DFT results

Calculations on Cd3GeBr8 (R-3m, #166) with HSE06 yield a calculated band gap of 3.1 eV.
With r2SCAN, we obtain for Ti4C3N (R-3m, #166) a calculated band gap of 0.0 eV.
Calculations on Co3RhPt12 (P4/mmm, #123) with HSE06 yield a calculated band gap of 0.0 eV.
With LAK, we obtain for Ba2YInTe5 (Cmc21, #36) (structure relaxed with r2SCAN+rVV10) a calculated band gap of 1.3 eV. As measured, Ba2YInTe5 (Cmc21) has a band gap of 1.36 eV (powder, diffuse reflectance).
With HSE06, we obtain for PbBi2S4 (Pnma) a calculated band gap of 1.5 eV.
With r2SCAN+U, we obtain for CaTiP2O6 (P21, #4) a calculated band gap of 0.6 eV.
With r2SCAN, we obtain for zinc-blende CdS a calculated band gap of 1.5 eV. Experimentally, it has a band gap of 2.4 eV (zincblende, 300 K, direct).
Calculations on MgPt4P6 (C2/c) with HSE06 yield a calculated band gap of 0.0 eV.